Simulation summary

According to r2SCAN, orthorhombic Ba3Al2N4 (Pnna, #52) (temp. 600 K) has a lattice thermal conductivity along the a axis of 1.0 W/m-K, a b-direction phonon thermal conductivity kph of 3.6 W/m-K and a κL,c of 1.0 W/m-K. According to r2SCAN, a (100)-oriented surface of monoclinic CaBiCuS3 (P21/m, #11) (Cu termination above S) has an outward relaxation of surface Cu atoms relative to the slab center of -0.09 Å. At the MS-PBEl level, a 2D form of Pb2CdO2I2 shows an E_vac − E_CBM of 2.88 eV. According to r2SCAN+rVV10, C8H10Cl2O2Ru (P-1) has a rigidity modulus of 9.7 GPa, a Young modulus of 24.3 GPa, a Poisson's coefficient ν of 0.25, a density ρ of 2.25 g/cm3, a bulk modulus −V(∂P/∂V) of 15.5 GPa and an AU of 1.7. According to r2SCAN+rVV10 with HSE06 band edges, In on Cd's site in CdBeTe2 (I-42d) has a zero-phonon line for hole capture in charge state 0 of 1.77 eV, a lattice relaxation energy for hole capture by the 0 charge state of 0.35 eV, an average phonon energy ⟨ħω⟩ for hole trapping at a defect of charge 0 of 23 meV, a Huang–Rhys factor (lower bound) for hole capture in the 0 charge state of 15.0, a classical nonradiative hole-trapping barrier (defect charge 0 before capture) of 1.46 eV and a free-to-bound emission peak (radiative hole capture, initial q = 0) of 1.42 eV. At the r2SCAN+rVV10 level, monoclinic KCeAgSe3 (P21/m, #11) shows a hull distance of 22 meV/atom, a cohesive energy of the solid of 4.15 eV/atom and a density ρ of 5.11 g/cm3. According to r2SCAN, BaAg2GeAs (I4mm) has an interband imaginary permittivity ε″ at 0.5 eV of 8.3, an interband imaginary permittivity ε″ at 0.75 eV of 7.9, an interband imaginary permittivity ε″ at 1 eV of 7.9, an interband imaginary permittivity ε″ at 1.25 eV of 9.8, an interband imaginary permittivity ε″ at 1.5 eV of 15 and an interband imaginary permittivity ε″ at 2 eV of 12. According to r2SCAN, monoclinic Fe2RuPt8 (C2/m, #12) has a resistivity–mean free path product along the worst axis of 19.0 ×10⁻¹⁶ Ω m² and a current spin polarization of 40 %. According to r2SCAN, Mg2B2O5 (P-1) has an energy separation between the two highest valence bands of 0.16 eV. At the r2SCAN level, alpha-LiGaO2 (R-3m, #166) shows a lattice thermal conductivity along the most conductive direction at 300 K (BTE, r2SCAN) of 13.20 W/m-K. According to r2SCAN-L, trigonal HfSn2O6 (P-31m, #162) has an average volume per atom of 12.1 Å³/atom. At the r2SCAN level, tetragonal Co2FeGe (P4/mmm, #123) shows a nearest-neighbour Co–Fe distance of 2.47 Å and a nearest-neighbour Co–Ge distance of 2.47 Å. According to r2SCAN, NbMoCo (Fddd) has a density of states at the Fermi level of 1.11 per eV per atom. At the r2SCAN level, CaMgP (I4/mmm) shows an interband imaginary permittivity ε″ at 3 eV of 9.6 and an interband imaginary permittivity ε″ at 5 eV of 9.5. At the r2SCAN level, LaYCuZn (F-43m) shows an ε′(633 nm) of -3.2 and an absorptive part ε2 of the complex permittivity for 633 nm light of 12. At the r2SCAN0 level, orthorhombic EuZnGeS4 (Fddd, #70) shows an average volume per atom of 23.3 Å³/atom. In the lab, EuZnGeS4 (Fddd) shows a volume of 23.04 Å³/atom (296 K, diffraction). At the r2SCAN level, cubic IrZn7 (Fm-3m, #225) shows an ε′(633 nm) of -7.2 and an absorptive part ε2 of the complex permittivity for 633 nm light of 21. At the r2SCAN level, tetragonal Sr2Mn3Sb2O2 (I4/mmm, #139) shows a magnitude of the Mn spin magnetic moment with spin-orbit coupling of 4.00 Bohr magnetons. At the r2SCAN level, CaAgMgF6 (P42nm) shows a DOS effective mass md* of the conduction band of 24 m_e, a CB effective density of states at 300 K of 2.9e+21 cm^-3, an energy difference from the first conduction band to the next with the same spin of 0.00 eV, a valence band DOS mass of 35 m_e, an effective density of states in the valence band at 300 K of 5.3e+21 cm^-3 and a separation of the two highest valence bands in the VBM spin channel of 0.00 eV. At the r2SCAN level, a (100)-oriented surface of monoclinic CoGeS (P21/c, #14) (Ge termination above Co) shows a direction-averaged surface stress (tensile positive) of -0.4 N/m. At the r2SCAN level, rhombohedral Zr2GeSb (R-3m, #166) shows an EFG Vzz (Zr) of -0.09 ×10²¹ V/m², an EFG asymmetry parameter η at the Zr site of 0.00, a magnitude of the Zr quadrupole coupling constant of 0.369 MHz, a highest zero-field quadrupole resonance frequency of the Zr nuclei of 0.111 MHz, an EFG Vzz (Ge) of 0.29 ×10²¹ V/m² and an EFG asymmetry parameter η at the Ge site of 0.00. At the r2SCAN with HSE06 band edges level, a K dopant on a Ba site in cubic Ba2GaNbO6 (Fm-3m, #225) shows a number of unpaired spins in charge state +1 of 0.00, a number of unpaired spins in charge state 0 of 1 and a number of unpaired spins in charge state -1 of 0.00. According to r2SCAN+rVV10, monoclinic NaLi3Be2Te3S (Cm, #8) has an average volume per atom of 21.1 Å³/atom. At the r2SCAN+U+rVV10 level, Tl3V2Cl7 (Cmmm) shows a hull distance of 32 meV/atom, a density ρ of 5.36 g/cm3 and a spin-orbit-corrected formation energy per atom of -1.330 eV/atom.